| Crystal | Symmetry | System | Theory | Remark | Calculated E<sub>gap</sub> [eV] | experimental value |
|---|---|---|---|---|---|---|
| LaAsO4 | I41/amd | - | PBEsol+U | - | 3.93 | - |
| Cu<sub>2</sub>O<sub>5</sub>S<sub>2</sub>Sc<sub>2</sub>Sr<sub>3</sub> | I4/mmm | at the r²SCAN equilibrium geometry | HSE06 | - | 3.09 | band gap = 3.3 eV (polycrystal, 295 K, diffuse reflectance) |
| F<sub>5</sub>Mn<sub>3</sub>O | C2/m | - | HSE06 | - | 2.41 | - |
| NiSi<sub>2</sub>Ti<sub>2</sub> | C2/m | - | HSE06 | - | 0.00 | - |
| C8H6AgN3 | P21/c | - | HSE06 | - | 3.13 | - |
| Ba2PdCrO6 | P-3m1 | - | HSE06 | - | 2.12 | - |
| LiBiO2 | P4/nmm | - | r2SCAN | - | 1.93 | - |
| GaMgS<sub>4</sub>Y | Imma | - | HSE06 | - | 1.39 | - |
| Cd<sub>2</sub>MgSTe<sub>2</sub> | P3m1 | - | N12 | - | 0.87 | - |
| C<sub>12</sub>H<sub>12</sub>S<sub>4</sub> | P2<sub>1</sub>/c | - | HSE06+D3(BJ) | doubtful: the cell isn't fully relaxed | 2.37 | - |
| InGa3BP5 | R3m | -0.75% biaxial strain in the (11-20) plane | GW (G0W0@r²SCAN) | - | 0.87 | - |
| Ga<sub>2</sub>MoRh<sub>3</sub> | P4/mmm | - | HSEsol | - | 0.00 | - |
| GaLi<sub>2</sub>O<sub>4</sub>V | P-1 | - | HSE06 | - | 2.95 | - |
| BCrMnO<sub>4</sub> | Pnma | - | r²SCAN+U | - | 1.83 | - |
| Ca<sub>3</sub>Na<sub>3</sub>O<sub>8</sub>Re | R-3m | - | HSE06 | - | 2.75 | - |
| MgCuPtZn3 | Amm2 | - | HSEsol | - | 0.00 | - |